Computed values

formula	symmetry	system	method	volume per atom [Å3/atom]	expt.
ZrPt8	I4/mmm	-	PBEsol	15.4	-
Na3Lu5Ag2O10	R-3m	-	r2SCAN	14.1	-
Li4YSc3Te8	C2/m	-	PET-OMat-S (machine-learned potential)	26.6	-
V15Nb	Cmmm	-	r2SCAN	13.6	-
scheelite-type calcium tungsten oxide	-	under an applied pressure of 3 GPa	r2SCAN	12.6	CaWO4 (I41/a) at ambient pressure: volume = 13.03 Å³/atom (diffraction)
C54 titanium disilicide	-	-3.6% equibiaxial strain in (001)	PBEsol	12.9	unstrained TiSi2 (Fddd): volume = 14.14 Å³/atom (diffraction)
C26H28O2S4	P-1	-	r²SCAN+rVV10	9.3	-
Sr2VO4F	Pbcm	-	r2SCAN	16.9	-
Mg4MoPt15	P4/mmm	-	r2SCAN	15.2	-
1T'-TaTe2	C2/m	+3% biaxial strain in the (100) plane	rev-vdW-DF2	27.2	unstrained TaTe2 (C2/m): volume = 26.32 Å³/atom (diffraction)
K7PuB48	Pm-3m	-	r2SCAN	10.5	-
LaWN2	P4/mmm	-	PET-OMat-S (machine-learned potential)	14.5	-
LaY2Sc2	P4/mbm	-	r2SCAN	31.5	-
ordered Li2Sn0.5Si0.5S3	P1	under uniaxial strain of +3% in the [100] direction	PBEsol	20.7	-
CuSi	F-43m	-	OFR2	18.1	-
nickel(II) hexafluoroantimonate	P-1	-	r²SCAN+U+rVV10	12.6	-
AgCuIn4	P4/mmm	-	HSE06	22.8	-
BiGeTe3	P-31m	-	r²SCAN+D4	34.5	-
W3B	R-3c	-	r2SCAN	13.8	-
BaPb2Se3	Immm	-	r²SCAN+rVV10	31.3	-
Be2C	Fm-3m	-	rev-vdW-DF2	6.7	volume = 6.77 Å³/atom (diffraction)
ordered Cs0.5K0.25Rb0.25Mg0.5Cd0.5Sb	Fmm2	under uniaxial strain of +1.2% in the [100] direction	PET-OMAD-S (machine-learned potential)	34.0	-
NbWTe5	P2_1/m	-	r²SCAN+rVV10	27.6	-
Zr4N3	Cmmm	-2.4% equibiaxial strain in (001)	PBEsol	13.1	-